First-principles data

Task: estimate the r²SCAN+rVV10 result for PdTe2 (palladium ditelluride) (Cmc2_1).
Answer: energy above hull 33 meV/atom, cohesive energy 3.47 eV/atom, states at Fermi level 0.45 per eV per atom, unenhanced Sommerfeld coefficient 3.18 mJ/(mol K²), density 7.81 g/cm³ and formation energy with spin-orbit coupling -0.314 eV/atom
When PdTe2 (CdI2 type, P-3m1) is measured, the density is 8.29 g/cm³ (polycrystal). When PdTe2 (P-3m1) is measured, the formation enthalpy is -75.75 kJ/mol (298.15 K, solution calorimetry). When PdTe2 (P-3m1) is measured, the Sommerfeld coefficient is 6 mJ/(mol K²) (from 0.4 to 3 K, from the normal state's heat capacity, on a single crystal).

Q: What does r²SCAN, harmonic, at constant volume give for In2AgSc (P4/mmm)?
A: The harmonic heat capacity at 298 K by r2SCAN is 96.8 J/(mol K).

Task: estimate the r2SCAN meta-GGA result for famatinite Cu3SbS4.
Answer: energy above hull 15 meV/atom, cohesive energy 3.57 eV/atom, states at Fermi level 0.12 per eV per atom, unenhanced Sommerfeld coefficient 2.32 mJ/(mol K²), density 4.72 g/cm³ and formation energy with spin-orbit coupling -0.308 eV/atom
When it is measured, the density is 4.52 g/cm³ (famatinite, given as specific gravity) and the formation enthalpy is -248 kJ/mol (powder, 298 K, EMF).

Task: estimate the r2SCAN meta-GGA result for wurtzite-kesterite copper zinc silicon sulfide (Cu2ZnSiS4).
Answer: vibrational entropy (50 K) 22.4 J/(mol K), vibrational entropy (100 K) 70.4 J/(mol K), vibrational entropy (200 K) 157.6 J/(mol K), vibrational entropy (298 K) 223.2 J/(mol K), vibrational entropy (600 K) 352.8 J/(mol K) and vibrational entropy (1000 K) 452.8 J/(mol K)

Q: What does r2SCAN meta-GGA give for Rh3In3Ga (R-3m)?
A: The energy above hull is 83 meV/atom, the cohesive energy is 4.23 eV/atom, the states at Fermi level is 0.56 per eV per atom, the unenhanced Sommerfeld coefficient is 9.31 mJ/(mol K²) and the density is 9.73 g/cm³.

Q: What does PBEsol+DMFT give for BiNiO3 (bismuth nickelate) (R3c)?
A: The electronic heat capacity coefficient γ is 12.410 mJ/(mol K²).

Q: What does r2SCAN meta-GGA give for ordered Mg0.25Zn0.75O (Cm)?
A: The volume at 300 K is 11.91 Å³/atom, the density at 300 K is 4.96 g/cm³, the static bulk modulus is 143 GPa, the bulk modulus at 0 K is 139 GPa, the bulk modulus at 300 K is 139 GPa and the heat capacity at constant pressure at 300 K is 39.2 J/(mol K).

Q: What does r2SCAN meta-GGA give for Cs2KAgF6 (Fm-3m)?
A: The vibrational entropy (50 K) is 64 J/(mol K), the vibrational entropy (100 K) is 152 J/(mol K), the vibrational entropy (200 K) is 281 J/(mol K), the vibrational entropy (298 K) is 369 J/(mol K), the vibrational entropy (600 K) is 535 J/(mol K) and the vibrational entropy (1000 K) is 660 J/(mol K).

Task: estimate the r2SCAN meta-GGA result for RhRu4V5 (P4/mmm).
Answer: energy above hull 45 meV/atom, cohesive energy 5.70 eV/atom, states at Fermi level 0.96 per eV per atom, unenhanced Sommerfeld coefficient 22.7 mJ/(mol K²) and density 9.34 g/cm³

Q: What does r2SCAN meta-GGA give for Zn5Pd6Si (Immm)?
A: The energy above hull is 14 meV/atom, the cohesive energy is 3.62 eV/atom, the states at Fermi level is 0.35 per eV per atom, the unenhanced Sommerfeld coefficient is 10.0 mJ/(mol K²) and the density is 9.90 g/cm³.

Q: What does r²SCAN+rVV10 give for Bi2MgCaBa (Cmc2_1)?
A: The isochoric heat capacity (50 K) is 63.0 J/(mol K), the isochoric heat capacity (100 K) is 97.5 J/(mol K), the isochoric heat capacity (200 K) is 116.0 J/(mol K), the isochoric heat capacity (298 K) is 120.5 J/(mol K), the isochoric heat capacity (600 K) is 123.5 J/(mol K) and the isochoric heat capacity (1000 K) is 124.5 J/(mol K).

Task: estimate the r2SCAN meta-GGA result for AlRh6Ti (P4/mmm).
Answer: energy above hull 42 meV/atom, cohesive energy 5.71 eV/atom, states at Fermi level 0.80 per eV per atom, unenhanced Sommerfeld coefficient 15.04 mJ/(mol K²) and density 10.41 g/cm³

Task: estimate the r2SCAN meta-GGA result for VNbAs2 (Pnma).
Answer: energy above hull 83 meV/atom, cohesive energy 4.85 eV/atom, states at Fermi level 0.12 per eV per atom, unenhanced Sommerfeld coefficient 1.12 mJ/(mol K²) and density 7.33 g/cm³

Task: estimate the r2SCAN meta-GGA result for AlMg3 (Pm-3m).
Answer: energy above hull 24 meV/atom, cohesive energy 2.17 eV/atom, states at Fermi level 0.37 per eV per atom, unenhanced Sommerfeld coefficient 3.48 mJ/(mol K²) and density 2.01 g/cm³

Task: estimate the r²SCAN+rVV10 result for ZnO-SiO2-WO3 glass (molar ratio 74:14:12) (remark: a learned potential made the glass).
Answer: vibrational entropy at 300 K 2.59 k_B per atom and zero-point energy 69.2 meV/atom

Task: estimate the r2SCAN meta-GGA result for β-PtTi.
Answer: energy above hull 172 meV/atom, cohesive energy 6.02 eV/atom, states at Fermi level 1.24 per eV per atom, unenhanced Sommerfeld coefficient 5.86 mJ/(mol K²), density 12.77 g/cm³ and formation energy with spin-orbit coupling -0.825 eV/atom

Q: What does r2SCAN meta-GGA give for PbB5O7F3 (Cmc21)?
A: The isochoric heat capacity (50 K) is 46 J/(mol K), the isochoric heat capacity (100 K) is 91 J/(mol K), the isochoric heat capacity (200 K) is 165 J/(mol K), the isochoric heat capacity (298 K) is 222 J/(mol K), the isochoric heat capacity (600 K) is 323 J/(mol K) and the isochoric heat capacity (1000 K) is 366 J/(mol K).

Task: estimate the r2SCAN meta-GGA result for Ti2VNi (P4/mmm).
Answer: energy above hull 13 meV/atom, cohesive energy 4.88 eV/atom, states at Fermi level 1.02 per eV per atom, unenhanced Sommerfeld coefficient 9.60 mJ/(mol K²) and density 5.93 g/cm³

Q: What does PBEsol+DMFT give for ScZrRuCo (F-43m)?
A: The electronic heat capacity coefficient γ is 6.304 mJ/(mol K²).

Task: estimate the PBEsol+DMFT result for Co4YBaP4 (P4/mmm).
Answer: electronic heat capacity coefficient γ 25.95 mJ/(mol K²)

Q: What does PBEsol+DMFT give for In3AuCo (P3m1) (at p = 9 GPa)?
A: The electronic heat capacity coefficient γ is 4.285 mJ/(mol K²).

Task: estimate the r2SCAN meta-GGA result for SrAgAu2Al2 (P-3m1).
Answer: energy above hull 29 meV/atom, cohesive energy 3.67 eV/atom, states at Fermi level 0.26 per eV per atom, unenhanced Sommerfeld coefficient 3.66 mJ/(mol K²), density 8.41 g/cm³ and formation energy with spin-orbit coupling -0.572 eV/atom

Q: What does r²SCAN+rVV10 give for ThOTe (P4/nmm)?
A: The vibrational entropy (50 K) is 12.3 J/(mol K), the vibrational entropy (100 K) is 36.6 J/(mol K), the vibrational entropy (200 K) is 74.1 J/(mol K), the vibrational entropy (298 K) is 100.2 J/(mol K), the vibrational entropy (600 K) is 150.0 J/(mol K) and the vibrational entropy (1000 K) is 187.5 J/(mol K).

Task: estimate the PBEsol+DMFT result for TiSSe (Cmc2_1).
Answer: electronic heat capacity coefficient γ 1.515 mJ/(mol K²)

Q: What does r2SCAN meta-GGA give for amorphous W50B37Si8Ta5 (remark: a learned potential made the glass)?
A: The states at Fermi level is 0.39 per eV per atom and the bare Sommerfeld coefficient is 1.11 ×10⁻⁴ k_B/K per atom.

Q: What does r2SCAN meta-GGA give for BiSn3Ti12 (Pmmm)?
A: The energy above hull is 2 meV/atom, the cohesive energy is 4.57 eV/atom, the states at Fermi level is 0.78 per eV per atom, the unenhanced Sommerfeld coefficient is 29.3 mJ/(mol K²), the density is 6.42 g/cm³ and the formation energy with spin-orbit coupling is -0.295 eV/atom.

Q: What does r2SCAN meta-GGA give for Ta2WCu (P4/mmm)?
A: The energy above hull is 94 meV/atom, the cohesive energy is 6.91 eV/atom, the states at Fermi level is 0.93 per eV per atom, the unenhanced Sommerfeld coefficient is 8.80 mJ/(mol K²), the density is 15.87 g/cm³ and the formation energy with spin-orbit coupling is 0.037 eV/atom.

Task: estimate the r2SCAN meta-GGA result for Sn3Lu5O (I4/mcm).
Answer: energy above hull 0.0 meV/atom, cohesive energy 5.13 eV/atom, states at Fermi level 0.39 per eV per atom, unenhanced Sommerfeld coefficient 8.28 mJ/(mol K²), density 9.67 g/cm³ and formation energy with spin-orbit coupling -1.325 eV/atom

Q: What does r2SCAN meta-GGA give for DyFe4Si2 (Pnnm)?
A: The energy above hull is 21 meV/atom, the states at Fermi level is 0.42 per eV per atom, the unenhanced Sommerfeld coefficient is 6.93 mJ/(mol K²), the density is 7.40 g/cm³ and the net moment without 4f moments is 9.14 μB per formula unit.

Q: What does r2SCAN meta-GGA give for Ru2VMg (P4/mmm)?
A: The energy above hull is 27 meV/atom, the cohesive energy is 5.02 eV/atom, the states at Fermi level is 0.62 per eV per atom, the unenhanced Sommerfeld coefficient is 5.84 mJ/(mol K²) and the density is 8.18 g/cm³.

Q: What does r²SCAN+rVV10, harmonic, at constant volume give for Al5Sb3Te3 (Pmm2)?
A: The harmonic heat capacity at 298 K by r2SCAN is 251 J/(mol K).

Task: estimate the r2SCAN meta-GGA result for BiPd4Mg (C2/m).
Answer: energy above hull 61 meV/atom, cohesive energy 3.77 eV/atom, states at Fermi level 0.44 per eV per atom, unenhanced Sommerfeld coefficient 6.24 mJ/(mol K²), density 10.82 g/cm³ and formation energy with spin-orbit coupling -0.338 eV/atom